First-principles data

1. C2H5BrN6PbS (P21/c): r2SCAN+rVV10 avg. Bader vol. (Pb) 24.5 Å3, avg. Bader vol. (C) 5.9 Å3, avg. Bader vol. (N) 12.9 Å3, avg. Bader vol. (H) 3.6 Å3, avg. Bader vol. (S) 29.1 Å3, avg. Bader vol. (Br) 40.5 Å3
2. Ba2PbAs2O8 (R-3m): r2SCAN shifted to the HSE06 gap refractive index at 589 nm (E ⊥ c) 1.93, refractive index for 589 nm light polarised parallel to the c-axis 1.96
3. Mg3(AsO4)2 (magnesium arsenate) (I-4): r2SCAN meta-GGA density-of-states mass of conduction electrons 0.43 m_e, effective conduction band density of states (300 K) 7.1e+18 cm⁻³, energy separation between the two lowest conduction bands 1.32 eV, hole effective mass 8.1 m_e, hole density-of-states effective mass 12 m_e, Nv at 300 K 1.1e+21 cm⁻³
4. PbZr3Ba4O12 (Im-3m), -1.6% strain applied along the [111] axis: HSE06 hybrid DFT (remark: without LO-TO splitting) ω_max(Γ) 780 cm-1
5. Mg5ZnO6 (C2/m), at 300 K: r2SCAN meta-GGA Λ_median of heat-carrying phonons 76 nm, median speed of heat-carrying phonons 5.3 km s⁻¹, median relaxation time τ of the heat carriers 12 ps
6. ZnHf2C (Cmcm): r2SCAN meta-GGA ΔHf -0.70 eV per atom
7. ordered PbS0.8Te0.2 (R-3m), biaxially strained by +1% in the (11-20) plane: PET-OMat-S (machine-learned potential) strain energy 1.536 meV per atom, mean in-plane stress (negative in compression) 0.835 GPa
8. Nb2SrAs2 (I4/mmm): r2SCAN meta-GGA worst-axis resistivity scaling figure of merit ρ0 × λ 44.4 ×10⁻¹⁶ Ω m²
9. Co9ThSi2 (I41/amd): r2SCAN meta-GGA electric field gradient (EFG) Vzz at thorium nuclei 1.12 ×10²¹ V/m², η of the EFG at Th 0.00, Th NQCC (absolute value) 84.1 MHz, highest pure quadrupole resonance frequency of thorium 25.2 MHz, electric field gradient (EFG) Vzz at silicon nuclei 2.11 ×10²¹ V/m², η of the EFG at Si 0.61
10. Ag2AsO4 (Fddd): r2SCAN meta-GGA electric field gradient (EFG) Vzz at silver nuclei -3.26 ×10²¹ V/m², η of the EFG at Ag 0.52, electric field gradient (EFG) Vzz at arsenic nuclei -1.14 ×10²¹ V/m², η of the EFG at As 0.01, As NQCC (absolute value) 8.58 MHz, highest pure quadrupole resonance frequency of arsenic 4.29 MHz
11. ZnSrAsO (P-3m1): r2SCAN meta-GGA temperature coefficient of the conduction band edge at 300 K (fixed lattice) -0.09 meV/K, ZPR_c at fixed lattice constants -36 meV, CB edge energy shift ΔEc at 300 K excluding lattice expansion -54 meV
12. spinel zinc cobaltite, geometry optimized at the r²SCAN+U level: CAM-B3LYP calculated Eg (direct) 7.45 eV [measured: ZnCo2O4 (Fd-3m): optical gap 2.26 eV (film, optical transmission)]
13. Al5RuZr (P4/mmm): r2SCAN meta-GGA L* 75, CIELAB a* (+ red, − green) 3, b* coordinate in CIELAB colour space 6, CIE 1976 a,b chroma 7
14. CuYBaTe3 (Cmcm), p-type carriers: r2SCAN+SOC (remark: The undoped crystal's own electrons and holes change the coefficient by 10 μV/K or more up to 10¹⁸ per cm³ at 600 K and up to 10¹⁹ at 900 K, and the second set's often at heavier doping and lower temperature too. Those values hang on the gap, and on giving electrons and holes the same relaxation time. r2SCAN usually makes a gap too narrow. HSE06 gives these bands a gap of 0.90 eV) maximum PF/τ at 300 K 4.0 ×10¹⁰ W/(m K² s), maximum PF/τ at 600 K 12 ×10¹⁰ W/(m K² s), maximum PF/τ at 900 K 20 ×10¹⁰ W/(m K² s)
15. Pt3NiSrS5O3 (Cm): r2SCAN meta-GGA volumetric mass density 5.994 g/cm³, average nearest-neighbor distance ⟨dNN⟩ 2.197 angstrom, cell length a 11.45 angstrom, cell parameter along the b axis 6.708 angstrom, lattice parameter c 8.297 angstrom, lattice angle β of the conventional cell 125.2 deg
16. ReSbO2F8 (P21/c): r2SCAN+rVV10 shifted to the HSE06 gap direct absorption onset at α = 1 μm⁻¹ 5.65 eV, calculated offset of the absorption onset above the band gap 0.02 eV, direct absorption onset at α = 10 μm⁻¹ 5.78 eV, direct-transition absorption coefficient α(589 nm) 0.00 per μm, ideal solar cell efficiency for a 0.5 μm thick absorber with direct absorption only 0.0 %
17. GaAl4N5 (I-4): r2SCAN meta-GGA calculated minimum direct energy gap 4.266 eV
18. CrLi2Br5 (Cm): DFT (PBEsol) max. atomic spin moment ms 2.884 μB
19. TiMnLiO4 (C2/c): r2SCAN meta-GGA elastic shear modulus 67 GPa, Young's modulus (Y) 170 GPa
20. KDyS2(10-14) [R-3m]/BaPbO3(121) [Imma] stack: r2SCAN+rVV10 work of separation (WoS) 1.09 J m⁻², closest atomic contact across the interface 1.63 angstrom
21. Al3Be2PN6 (P31m): r2SCAN meta-GGA elastic shear modulus 137 GPa, Young's modulus (Y) 337 GPa
22. Cmcm DyCl3(001) on Imma Zn2SnO4(100) [spinel (110)]: r2SCAN+rVV10 with HSE06 band edges (remark: 4f levels left out) valence-band edge of DyCl3 above that of Zn2SnO4 -0.341 eV, conduction-band edge of DyCl3 above that of Zn2SnO4 1.63 eV
23. MnSr2As2 (Ibam), at 300 kelvin: r2SCAN+rVV10 κ_lat (a axis) 2.5 W m⁻¹ K⁻¹, κph ∥ b 2.2 W m⁻¹ K⁻¹, phonon thermal conductivity parallel to c 3.7 W m⁻¹ K⁻¹
24. rock-salt thorium monocarbide (Fm-3m): HSE06 hybrid DFT calculated E_gap 0.00 eV [measured: band gap 0 eV (a metal, no gap)]